First-principles data

Crystal & Space group & Case & measured & Method & Remark & Result \\
\hline
ScZrSi$_2$ & Amm2 & - & - & r²SCAN & - & λ$_{dip}$ (reflectance) 560 nm; minimum reflectance of the dip 44 % \\
BaHfZnAs$_3$ & P2$_1$/m & - & - & r2SCAN+rVV10 & - & barium electric field gradient (V$_{zz}$) -2.59 ×10²¹ V/m²; EFG asymmetry parameter η at the Ba site 0.93; Ba quadrupolar coupling magnitude 14.8 MHz; highest ν$_{NQR}$(Ba) 8.38 MHz; hafnium electric field gradient (V$_{zz}$) -8.47 ×10²¹ V/m²; EFG asymmetry parameter η at the Hf site 0.58 \\
AuSn & P2$_1$/m & - & - & r²SCAN & - & bare plasma frequency ω$_{pl}$ 8.39 eV; √⟨v_F²⟩ 12.2 ×10⁵ m/s; ρ·λ 8.89 ×10⁻¹⁶ Ω m²; lowest free-carrier plasma energy 7.83 eV; maximum plasma energy ħω_p 8.73 eV; resistivity–mean free path product along the best axis 8.26 ×10⁻¹⁶ Ω m² \\
YTl2BiSe4 & P2/m & - & - & HLE16 & - & directionally averaged hole effective mass (harmonic mean) 0.487 m₀ \\
3R-CaGe$_2$ & - & - & - & r²SCAN & - & shear modulus μ 45.6 GPa; modulus of elasticity in tension 108 GPa; Poisson's coefficient ν 0.19; density 4.29 g cm⁻³; bulk modulus (K) 57.2 GPa; universal anisotropy 0.06 \\
Zr$_5$C$_4$O & Immm & - & - & r²SCAN & - & R(450 nm) 36 %; R(550 nm) 26 %; R(633 nm) 26 %; R(650 nm) 28 % \\
Ta2CoAgCu4 & Pmm2 & 1 + 1 superlattice & - & SevenNet-0 (machine-learned potential) & - & largest normal-mode wavenumber at the simulation cell's Brillouin-zone center 232.4 1/cm \\
TiSb & Cmcm & - & - & r²SCAN & - & calculated band gap including spin-orbit coupling 0.00 eV \\
GaAlBN$_3$ & Cmc2$_1$ & N$_{\mathrm{i}}$[0], relative to the pure elements, supercell of 24 atoms & - & HSE & - & energy of formation 2.74 eV \\
Er2Cu9Ti12O36 & P-3 & - & - & r2SCAN+U & 4f moments left out & magnetic moment per atom 0.00 μB/atom \\
AlSiP & R3m & at 600 K & - & r²SCAN & - & lattice thermal conductivity κ$_L$ of an individual 100 nm crystallite along the a axis 20 W/mK; grain-interior phonon thermal conductivity parallel to b at 100 nm grain size 20 W/mK; phonon thermal conductivity in the c direction inside one 100 nm grain 14 W/mK \\
L12 NbRh$_3$(100) on cubic TiCoSb(100) & - & - & - & r2SCAN+rVV10 & - & shortest nearest-neighbour distance across the interface 2.42 Å; interfacial dipole energy 0.73 eV \\
Cs$_3$Rb$_2$PuO$_6$ & C2/m & - & - & r2SCAN+U & - & rubidium electric field gradient (V$_{zz}$) 9.75 ×10²¹ V/m²; EFG asymmetry parameter η at the Rb site 0.11; Rb quadrupolar coupling magnitude 31.5 MHz; highest ν$_{NQR}$(Rb) 15.8 MHz \\
Tm$_3$Cu$_4$Si$_4$ & Immm & - & - & r²SCAN & - & avg. Bader charge (Tm) 1.58 e; avg. Bader charge (Cu) -0.34 e; avg. Bader charge (Si) -0.85 e \\
RhNbO$_4$ & I4$_1$md & temperature: 300 & - & HSE & - & HSE06 κ$_{ph}$(300 K) along the crystallographic c axis from the Peierls–Boltzmann equation 9.85 W/mK \\
KFeP & P4/nmm & - & - & r2SCAN+rVV10 & - & bulk modulus B$_0$ 15 GPa \\
Cr$_3$TeI$_6$Cl & P3m1 & - & - & r2SCAN+U+rVV10 & - & electron effective mass in the ab plane 1.0 m₀ \\
Au2NiSn & P4/mmm & - & - & WC & - & electronic density of states near the Fermi level (within about 0.2 eV) 0.635 states/eV per atom; mean Fermi velocity ⟨v$_F$⟩ 5.166 10⁵ m/s \\
La in Ag at 500 K & - & - & - & r²SCAN & - & free energy of solute segregation to grain boundaries -0.952 eV; E$_{seg}$,min -1.13 eV; excess volume per solute atom 19.2 Å3 \\
TbOF & P4/nmm & - & - & HLE17 & - & electronic density of states near the Fermi level (within about 0.2 eV) 1.708 states/eV per atom; degree of spin polarisation around E$_F$ -100 %; largest local magnetic moment (spin contribution) 5.635 μB \\
CaPdF$_6$ & P$\bar{3}$1c & - & - & r²SCAN & - & vibrational free energy at 50 K 55 meV atom⁻¹; vibrational free energy at 100 K 52 meV atom⁻¹; vibrational free energy at 200 K 39 meV atom⁻¹; vibrational free energy at 298 K 18 meV atom⁻¹; vibrational free energy at 600 K -86 meV atom⁻¹; vibrational free energy at 1000 K -281 meV atom⁻¹ \\
RhPt$_5$In$_2$ & Pbam & - & - & r²SCAN & - & real permittivity ε′ at 633 nm -0.36; imaginary part of the dielectric function at 633 nm 39 \\
Ca$_2$Co$_3$O$_5$ & Cmmm & - & - & GGA-PBEsol & - & formation energy -1.70 eV/atom \\
rock-salt MgS & Fm-3m & - & cohesive energy = 4.04 eV per atom (with the zero-point energy taken out), density = 2.68 g/cm³ (pycnometry) & r²SCAN & - & energy above the convex hull 0.0 meV atom⁻¹; cohesive energy per atom 4.01 eV/atom; density 2.66 g cm⁻³ \\
CuPuBr$_5$ & C2/c & - & - & HSE & - & calculated E$_g$ 0.62 eV \\
Mg$_2$Hg$_2$RuO$_6$ & C2/m & - & - & r²SCAN & - & calculated E$_g$ 0.83 eV \\
BaSrCuZn & R3m & - & - & r2SCAN+rVV10 & - & λ$_{dip}$ (reflectance) 720 nm; minimum reflectance of the dip 68 % \\
MnUO$_4$ & Cmmm & - & MnUO4 (Imma): density = 7.38 g/cm³ (directly measured, about 2% below X-ray density) & r2SCAN+U & - & energy above the convex hull 17 meV atom⁻¹; density 7.53 g cm⁻³ \\
Tl$_2$PbUBr$_8$ & P$\bar{1}$ & - & - & r2SCAN+U shifted to the HSE06 gap & - & long-wavelength refractive index 1.95; electronic dielectric constant 3.80; refractive index n (λ = 589 nm) 2.02; zero-frequency electronic birefringence Δn(0) 0.121; birefringence (λ = 589 nm) 0.146; direct optical absorption onset E$_{onset}$ at 1 μm⁻¹ 3.04 eV \\
Dy$_2$Pt$_5$Si$_2$ & P4/mmm & - & - & r²SCAN & - & degree of spin polarisation around E$_F$ -67.21 %; largest local magnetic moment (spin contribution) 4.918 μB \\
(SF$_3$)(BF$_4$) & I$\bar{4}$ & (112) surface & - & r2SCAN+rVV10 & perhaps lowered by a distortion & surface energy per unit area 0.11 J/m² \\
Mo$_3$Zn$_2$N & P4$_1$32 & - & - & r²SCAN & - & average Bader volume per Mo atom 14.5 Å3; average Bader volume per Zn atom 12.8 Å3; average Bader volume per N atom 8.7 Å3 \\